First-principles data

Ge9Si [R3m], temperature: 300 / DFT-r2SCAN / r2SCAN Boltzmann-transport lattice thermal conductivity κl along the best-conducting direction at 300 K: 51.06 W m-1 K-1 / isotopically pure average lattice thermal conductivity at 300 K (r2SCAN, BTE): 51.94 W m-1 K-1 / 4ph scattering rate Γ_4ph normalised by the total rate for heat-carrying modes at 300 K (BTE with r2SCAN force constants): 7.9 % / phonon mean free path at 50% cumulative lattice thermal conductivity at 300 K (BTE, r2SCAN): 331.0 nm / BTE-calculated LTC along the a axis at 300 K using r2SCAN: 51.06 W m-1 K-1 / b-axis κl at T = 300 K obtained by solving the BTE with the r²SCAN functional: 51.06 W m-1 K-1
NbPt3 [P21/m] / DFT-r2SCAN / DOS at the Fermi level (SOC included): 0.39 per eV per atom / SOC-corrected cohesive energy: 6.15 eV per atom
HfAu6Ga [P4/mmm] / LAK / DOS near EF (about ±0.2 eV): 0.338 states/eV per atom
Na2NiPd2O6 [C2/m] / DFT-HSE06 / calculated minimum direct band gap: 2.75 eV
Ir2B3 [P63/mmc], on the lattice of Co2B3 / MACE-MPA-0 (machine-learned potential) (remark: doubtful: it relaxed to a cell whose proportions differ from the given one's by over 8%) / compression modulus: 777 GPa
KB5O7(OH)2·H2O [P21/c] / r2SCAN+rVV10 / effective mass of electrons: 0.57 m0
Ba2Pd3 [Immm], on the lattice of Sr2Pd3 / HISS / DOS near EF (about ±0.2 eV): 0.158 states/eV per atom
SiP2O6F2 [P-3], -0.75% biaxial strain parallel to (0001) / r2SCAN+D3(BJ) / ΔE vs. the undeformed cell: 0.769 meV atom⁻¹ / average in-plane stress (σxx + σyy)/2 (tensile > 0): -1.102 GPa
SrNiF5 [C2/c] / r2SCAN+U / calculated band gap: 1.81 eV
Cd2Br3Cl3 [C2], at 0.5 GPa / DFT-r2SCAN / frequency of the lowest Γ-point optical mode (negative values denote imaginary frequencies): 34.71 cm-1 / orientationally averaged electronic relative permittivity εr,∞: 3.465 / static refractive index n(0) averaged over directions: 1.861
LuInC3N6 [R3] / DFT-PBEsol / compression modulus: 59 GPa
Sc2Ni3Ge4 [Cmce] / DFT-r2SCAN / G: 64 GPa / elastic modulus (E): 165 GPa
ScCo4Sb2 [P42/mnm] / DFT-r2SCAN / principal component of the electric field gradient at the scandium site: 2.07 ×10²¹ V/m² / Sc quadrupolar asymmetry parameter ηQ: 0.40 / Sc quadrupolar coupling magnitude: 11.0 MHz / highest NQR transition frequency for Sc: 2.32 MHz / principal component of the electric field gradient at the cobalt site: -2.41 ×10²¹ V/m² / Co quadrupolar asymmetry parameter ηQ: 0.70
Tl2CuMgCl5 [Cmc21] / r2SCAN+rVV10 / ⟨q_Bader⟩(Tl): 0.75 e / ⟨q_Bader⟩(Cu): 0.63 e / ⟨q_Bader⟩(Mg): 1.74 e / ⟨q_Bader⟩(Cl): -0.77 e
Ga4AlBAs4Sb2 [Cm] / HSEsol / effective mass of electrons: 0.08 m0
C10H4N2S2 [P-1], -0.5% biaxial strain parallel to (010) / r2SCAN+D3(BJ) / atomic volume: 12.2 Å3/atom; vs experimental value: unstrained C10H4N2S2 (P-1): volume = 12.78 Å³/atom (173 K, diffraction)
La2InFeO6 [R-3] / LDA (VWN) (remark: not the ground state) / largest local spin magnetic moment μ_spin: 3.901 μ_B
Ba2ErPO6 [Fm-3m] / PET-OMat-S (machine-learned potential) / atomic volume: 13.1 Å3/atom
La3Ga2Al4 [C2/m] / DFT-r2SCAN / compression modulus: 67 GPa
strontium lutetium oxide (SrLu2O4) [Pnma], O monovacancy (VO), Wyckoff site 4c, atomic coordinates 0.48, 0.25, 0.28 / r2SCAN with HSE06 band edges (remark: further charges may be stable) / trap level Et − Ev (2+/+): 2.82 eV / trap depth Ec − Et (2+/+): 2.48 eV / trap level Et − Ev (+/0): 4.00 eV / trap depth Ec − Et (+/0): 1.30 eV
rock salt scandium mononitride [Fm-3m], under uniaxial strain of +1.5% in the [111] direction / DFT-HSE06 / frequency of the lowest Γ-point optical mode (negative values denote imaginary frequencies): 299.5 cm-1
Mg3WN4 [Pmn21] / DFT-r2SCAN / atomic volume: 12.8 Å3/atom
Sr5Ti5O13 [P-1] / r2SCAN+U / atomic volume: 13.2 Å3/atom
γ-cuprous iodide [F-43m] / DFT-r2SCAN / unit cell dimension a: 6.023 Å; vs experimental value: a = 6.04 Å (cF8)